Q: What does r2SCAN+rVV10 give for monoclinic Cr1 Fe1 Te4 (P2/m, no. 10) (remark: metallic, and in good metals electrons carry most of the heat)?
A: The K/G is 2.87, the longitudinal sound velocity vL is 2.86 km s⁻¹, the S-wave velocity VS is 1.39 km s⁻¹, the average speed of sound is 1.57 km s⁻¹, the Debye temperature TD is 158 K and the lower limit of lattice thermal conductivity is 0.36 W/(m K).

Task: estimate the r2SCAN+U result for monoclinic Eu1 K5 P4 Ta1 (Cc, no. 9).
Answer: Curie–Weiss θ -7.8 K

Task: estimate the r2SCAN result for Pd2GaAl2 (P-3m1).
Answer: ρλ along the c-axis 22.83 10⁻¹⁶ Ω m²

Task: estimate the Stillinger-Weber (force field) result for rhombohedral Cd1 Hg1 S1 Te1 (R3m, no. 160).
Answer: B0 51 GPa

Measurements on LiNb0.75Ta0.25O3 (alloy, R3c) find a band gap of 4.1 eV (diffuse reflectance).
Q: What does GW (G0W0@r2SCAN) give for rhombohedral Li4 Nb3 O12 Ta1 (R3, no. 146)?
A: The quasiparticle weight at the valence band maximum is 0.75, the QP weight at the CBM is 0.79 and the computed band gap including spin-orbit coupling is 5.35 eV.

Task: estimate the r2SCAN result for tetragonal Au1 Mg4 Zn1 (I422, no. 97).
Answer: Drude plasma energy ħΩ_p 6.70 eV, Fermi-surface rms average of vF 10.7 ×10⁵ m/s, product of electrical resistivity ρ and carrier mean free path λ 12.3 ×10⁻¹⁶ Ω m², min. plasma freq. 6.70 eV, max. plasma freq. 6.71 eV and resistivity scaling figure of merit ρλ for the best axis 12.2 ×10⁻¹⁶ Ω m²

Task: estimate the r2SCAN result for Y2AgSn (P21/m).
Answer: 5p-projected electron count per Sn site in the occupied bands 3.4 and occupied Sn 5p band center relative to the Fermi level -2.18 eV

Q: What does r2SCAN give for a boron-for-aluminum substitution next to a sulfur-for-nitrogen substitution in wurtzite aluminum nitride (P63mc, no. 186)?
A: The minimum computed energy of the pair at 3.08 Å relative to the pair at its shortest separation (total charge +1) is 1.40 eV, the minimum computed energy of the pair at 3.64 Å relative to the pair at its shortest separation (total charge +1) is 1.16 eV and the minimum computed energy of the pair at 4.37 Å relative to the pair at its shortest separation (total charge +1) is 0.99 eV.

Q: What does r2SCAN give for RaSrCaSeO6 (F-43m)?
A: The mean atoms-in-molecules (AIM) basin volume for Ra is 23.6 Å3, the mean atoms-in-molecules (AIM) basin volume for Sr is 17.5 Å3, the mean atoms-in-molecules (AIM) basin volume for Ca is 10.8 Å3, the mean atoms-in-molecules (AIM) basin volume for Se is 6.3 Å3 and the mean atoms-in-molecules (AIM) basin volume for O is 13.1 Å3.

Task: estimate the r2SCAN result for trigonal Ca1 Cd1 F6 Sr1 (P-31c, no. 163).
Answer: shortest Cd–F bond length 2.24 Å, shortest Ca–F bond length 2.25 Å and shortest Sr–F bond length 2.44 Å

Q: What does HSE06 give for neutral antisite gallium on the yttrium sublattice in tetragonal Ga1 Pt6 Y1 (P4/mmm, no. 123) (32-atom supercell, referenced to the pure elements) (remark: doubtful: it includes the strain energy of another functional's geometry)?
A: The energy of formation is 2.60 eV.

Task: estimate the r2SCAN+rVV10 result for tetragonal Al1 Ga1 Mg1 Te4 (I-4, no. 82) (T/K = 300).
Answer: 50% quantile of the κL-weighted phonon frequency distribution for a 100 nm grain size 40 cm^-1 and 90% quantile of the κL-weighted phonon frequency distribution for a 100 nm grain size 77 cm^-1

Q: What does r2SCAN give for orthorhombic Ru7 Ti2 (Fmmm, no. 69) (same cell size and shape as Ti2Al7)?
A: The electronic DOS in a window of about ±0.2 eV centered on the Fermi energy is 1.488 states/eV per atom.

Q: What does revTPSS give for W5B21 (P63/m)?
A: The formation energy from the elements is -0.24 eV per atom.

Task: estimate the r2SCAN result for Mo3Zn2N (P4132).
Answer: C11 377 GPa, C12 175 GPa and C44 119 GPa

Q: What does r2SCAN with HSE06 band edges give for a vacancy on the bismuth sublattice in tetragonal Bi2 Cl1 Er1 O4 (P4/mmm, no. 123) (remark: further charges may be stable; 4f levels left out)?
A: The (2+/3+) thermodynamic transition level above the valence band edge is 0.09 eV, the (2+/3+) thermodynamic transition level below the conduction band edge is 2.36 eV, the (+/2+) thermodynamic transition level above the valence band edge is 0.77 eV, the (+/2+) thermodynamic transition level below the conduction band edge is 1.68 eV, the (2-/+) thermodynamic transition level above the valence band edge is 1.07 eV and the (2-/+) thermodynamic transition level below the conduction band edge is 1.38 eV.

Q: What does r2SCAN give for La2CuPtO6 (P21/c)?
A: The energy above the ground-state hull is 8 meV per atom, the cohesive energy per atom is 5.71 eV per atom, the ρ is 8.33 g/cm³ and the energy of formation including the spin-orbit interaction is -2.269 eV per atom.

As measured, GaAs (zincblende, F-43m) has a defect level above the valence band of 0.031 eV (for Zn, acceptor, Ga site) and a defect level above the valence band of 0.029 eV (for Zn, acceptor).
Task: estimate the HSE06 result for Zn on Ga's site in zinc-blende GaAs (F-43m).
Answer: (-/0) thermodynamic transition level above the valence band edge 0.03 eV and (-/0) thermodynamic transition level below the conduction band edge 1.32 eV

Q: What does HSE06+D3(BJ) give for triclinic C10H8Br2Cl2N2Pt (P-1, no. 2) (at 1 GPa)?
A: The min. optical phonon freq. at Γ (imag. as negative) is 43.17 cm^-1.

Q: What does r2SCAN+rVV10 give for monoclinic Pb1 Pu1 Se4 Tl2 (P2/m, no. 10)?
A: The magnetization M is 0.00 μ_B/atom.

Task: estimate the r2SCAN with hybrid band edges result for amorphous Dy0.9Si0.1O1.55/4H-SiC (remark: a learned potential made the glass; this method failed a lab check: barrier for electrons; 4f levels left out).
Answer: CBO (Dy0.9Si0.1O1.55 relative to 4H-SiC) 0.366 eV

Task: estimate the r2SCAN+rVV10 result for In2SbAs (I-42d).
Answer: phonon free energy at 50 K 23 meV per atom, phonon free energy at 100 K 17 meV per atom, phonon free energy at 200 K -9 meV per atom, phonon free energy at 298 K -47 meV per atom, phonon free energy at 600 K -205 meV per atom and phonon free energy at 1000 K -475 meV per atom

Task: estimate the r2SCAN+rVV10 result for monoclinic C11H12O3 (P21, no. 4).
Answer: mean atoms-in-molecules (AIM) basin volume for C 7.9 Å3, mean atoms-in-molecules (AIM) basin volume for H 6.6 Å3 and mean atoms-in-molecules (AIM) basin volume for O 17.9 Å3

Task: estimate the BEEF-vdW result for cubic P3 Sc4 Se1 (Pm-3m, no. 221).
Answer: mean atomic volume 19.2 Å3/atom

Q: What does HSE06 give for monoclinic C8H18N3S3V (P21, no. 4)?
A: The computed lowest direct bandgap is 3.18 eV and the computed band gap including spin-orbit coupling is 3.17 eV.

Task: estimate the r2SCAN result for a dilute boron-for-silicon substitution in Laves phase Mg2Cu3Si (remark: with a chemical potential of -0.85 eV for the replaced atom).
Answer: enthalpy of dissolution of the solute from its elemental form 0.79 eV

Q: What does PBEsol give for CsCl-type MoAl?
A: The formation energy from the elements is 0.11 eV per atom.

Q: What does r2SCAN+rVV10 give for monoclinic Br8 Cs2 Nb1 Rb1 (P2/m, no. 10)?
A: The energy above the ground-state hull is 117 meV per atom, the cohesive energy per atom is 3.19 eV per atom and the ρ is 3.71 g/cm³.

When unstrained Ir (Fm-3m) is measured, the volume is 14.15 Å³/atom (diffraction).
Q: What does r2SCAN give for fcc Ir (Fm-3m) (-0.8% biaxial strain in the (111) plane)?
A: The mean atomic volume is 14.1 Å3/atom.

Q: What does r2SCAN give for tetragonal Cr2 Mn1 Ni9 (P4/mmm, no. 123)?
A: The magnetization M is 1.05 μ_B/atom.

Task: estimate the r2SCAN+U result for RbK2PuI6 (R3).
Answer: energy above the ground-state hull 25 meV per atom and ρ 3.83 g/cm³

Task: estimate the r2SCAN+rVV10 result for orthorhombic As4 Br1 Na1 O6 (Pnma, no. 62).
Answer: Vzz(Na) 0.135 ×10²¹ V/m², electric field gradient asymmetry η at the sodium nucleus 0.12, magnitude of the Na quadrupole coupling constant 0.340 MHz, highest ν_NQR(Na) 0.171 MHz, Vzz(Br) -4.88 ×10²¹ V/m² and electric field gradient asymmetry η at the bromine nucleus 0.06